formula & space group & case & theory & γ$_{el}$ [mJ/(mol K²)] & experiment \\
\hline
CrRh$_{3}$ & No. 221 & - & PBEsol+DMFT & 36.244 & - \\
Pd$_{4}$Ni & No. 139 & [110] axis strained uniaxially by +2% & PBEsol+DMFT & 41.355 & - \\
molybdenum mononitride (MoN) & No. 62 & - & PBEsol+DMFT & 1.996 & - \\
Ta$_{3}$VC$_{4}$ & No. 221 & [001] axis strained uniaxially by +0.8% & PBEsol+DMFT & 9.784 & - \\
LaNiO3 & R-3c & +2.4% uniaxial strain along [1-100] & PBEsol+DMFT & 9.400 & LaNiO3 (R-3c): Sommerfeld coefficient = 11.7 mJ/(mol K²) (on a single crystal) \\
V$_{4}$Si$_{2}$CN & No. 164 & - & PBEsol+DMFT & 16.424 & - \\
Ta2NbAl9 & Fmmm & - & PBEsol+DMFT & 4.38 & - \\
YCoGa$_{5}$ & No. 123 & - & PBEsol+DMFT & 4.795 & Sommerfeld coefficient = 6.643 mJ/(mol K²) (from the heat capacity, on a single crystal) \\
distrontium cuprate (Sr2CuO3) & No. 71 & -1% (010) biaxial strain & PBEsol+DMFT & 2.586 & - \\
Hf4ZrVN4 & Cm & - & PBEsol+DMFT & 15.75 & - \\
Mg$_{5}$Ni & No. 123 & - & PBEsol+DMFT & 6.918 & - \\
C14 TiCr$_{2}$ & No. 194 & - & PBEsol+DMFT & 4.848 & - \\